Measured properties

Researchers measured Sr3Li4Ge2N6 (C2/m, Z = 2, diffraction) and found that its cell volume is 388.3 Å³, or 12.94 Å³ per atom.
Researchers measured LaRh2Ge2 (CeAl2Ga2 type, I4/mmm, Z = 2) and found that its cell volume is 184.5 Å³, or 18.45 Å³ per atom.
Researchers measured Y3Al5O12 (garnet, Ia-3d, Z = 8) and found that its cell volume is 1737 Å³, or 10.85 Å³ per atom.
Researchers measured Th2Ag (CuAl2 type, I4/mcm, 12 atoms per cell) and found that its cell volume is 333.8 Å³, or 27.81 Å³ per atom.
When Ca3Co2O6 (R-3c, hexagonal axes, Z = 6) is measured, the cell volume is 741 Å³, or 11.23 Å³ per atom.
Researchers measured CdAl12O19 (P63/mmc, Z = 2) and found that its cell volume is 619.8 Å³, or 9.68 Å³ per atom.
When SrFe12O19 (M-type hexagonal ferrite, P63/mmc, Z = 2) is measured, the cell volume is 685.8 Å³, or 10.72 Å³ per atom.
Researchers measured CaCu3Ti4O12 (cubic AA'3B4O12-type perovskite, Im-3, Z = 2) and found that its cell volume is 404.2 Å³, or 10.10 Å³ per atom.